a learned potential, on a structure that the potential relaxed and DFT didn't gives Bi3CrO6 (Pc) a volume after relaxation with a machine-learning interatomic potential instead of DFT of 15.05 Å³ per atom, an energy of formation ΔEf from a machine-learned interatomic potential at the geometry optimized with that potential rather than DFT of -1.414 eV per atom and a ΔE_MLIP vs. competing phases (MLIP-relaxed, not DFT-relaxed) of 53 meV/atom.
DFT-r2SCAN predicts that Sc2Co3Cu (R-3m) has a crystallographic density Dx of 6.51 g/cm3, an E_hull (compound itself excluded from the hull) of -5 meV/atom, a cohesion energy of 4.63 eV per atom and a N(EF) of 0.54 per eV per atom.
PBE0 gives BaLu2F8 (C2/m) a magnetic moment of 0.0 μB per atom.
SevenNet-0 (machine-learned potential) gives Mg2CdZn3O6 (P31m) a VRH shear modulus G of 37.96 GPa, a Young's modulus E in the Hill approximation of 102.9 GPa, a highest Γ-point phonon frequency of the simulation cell of 561.3 1/cm, an excess enthalpy over a mechanical mixture of P3m1 CdZnO2 and P3m1 MgZnO2 of -8.532 meV/atom, a VRH Poisson's ratio of 0.356 and a polycrystalline longitudinal elastic wave velocity vl of 5.936 km s⁻¹.
WC predicts that hcp metallic silver(10-10) surface (9.9-Å-thick slab) (remark: doubtful: it includes the strain energy of another functional's geometry) has an E_surf of 1.0 J/m2. In the lab, Ag (Fm-3m) shows a mean surface energy of 1.12 J/m² (solid at melting point).
r2SCAN+rVV10 predicts that BiSbTe3 (R3m) (remark: without LO-TO splitting) has a maximum zone-center phonon frequency (no LO-TO splitting) of 164 1/cm. Experimentally, BiSbTe3 (alloy, R-3m) has a highest zone-centre phonon of 155.5 cm⁻¹ (Raman).
DFT-r2SCAN predicts that Cs3CdH4F (I4/mcm) has an average volume per atom of 24 Å³ per atom.
rev-vdW-DF2 predicts that BeSnF4 (P4/n) has an average volume per atom of 13 Å³ per atom.
PET-MAD-S 1.6 (machine-learned potential) predicts that BeSnS2 (P3m1) has an average volume per atom of 23 Å³ per atom.
DFT-HSE06 predicts that BiB2AsO6 (C2) has a calculated band gap Eg of 4.6 eV.
DFT (LDA) predicts that β-lanthanum metal has a mean density of states in a window of roughly ±0.4 eV centred on EF of 1.598 states/eV per atom.
DFT-r2SCAN predicts that ScInN2 (I-42d) has a direction-averaged hole mass mh (harmonic mean) of 1.663 m_e.
PBEsol+DMFT at 600 K with a fixed double counting gives Ti2CrC3 (P-3m1) (double counting: fixed, kelvin: 600) a percentage of magnetic-ion-derived states at the poorer edge of the DMFT gap Eg, reported as 0 if Eg is zero or set by a wide band of 0.0 %.
r2SCAN+D4 predicts that RbKCa2F6 (Fm-3m) (+1% uniaxial strain along [001]) (remark: doubtful) has a direction-averaged hole mass mh (harmonic mean) of 3.727 m_e.
the Bethe-Salpeter equation (on r2SCAN's bands) gives yttrium monoaluminate (Pnma) (gap: HSE06) a lowest singlet exciton binding energy from the Bethe–Salpeter equation of 0.687 eV, an energy separation from S1 to the first bright excitonic state of 77 meV, a first bright exciton's total oscillator strength of 0.42 per nm³ and a lowest bright exciton oscillator strength for optimally polarised light of 1.3 per nm³.
r2SCAN+U predicts that Ag3Ti2F14 (C2/m) has a crystallographic density Dx of 3.24 g/cm3 and an E_hull (compound itself excluded from the hull) of 34 meV/atom.
MS2 predicts that TiNbC2 (R-3m) (remark: doubtful: it includes the strain energy of another functional's geometry) has an enthalpy of formation of -0.8 eV per atom.
DFT-PBE gives CsTl4I5 (C2/m) a crystallographic density Dx of 5.74 g/cm3 and a cohesion energy of 2.36 eV per atom.
DFT-r2SCAN predicts that calcium superoxide (P4/mmm) has an energy gain of the FM state over the most stable alternative spin configuration of -18 meV per magnetic atom.
r2SCAN+rVV10 gives TlCuFe2O4 (Fmm2) a maximal altermagnetic spin-splitting energy of 0.42 eV, a mean altermagnetic band splitting of 0.053 eV and an energy by which the lowest altermagnetic ordering is favored over its best non-AM competitor of 1.5 meV per magnetic atom.
DFT-PBEsol predicts that Mg2SiO4 (Fd-3m) (at 7.5 GPa) has an average electron effective mass of 0.40 m_e.
r2SCAN+U gives NiMnCrO4 (Imma) an enthalpy of formation of -1.9 eV per atom.
DFT-PBEsol gives LuZnSi (P-6m2) an enthalpy of formation of -0.6 eV per atom.
DFT-PBEsol predicts that GaAlP2 (P3m1) (-1% [0001] uniaxial strain) has an average volume per atom of 20 Å³ per atom.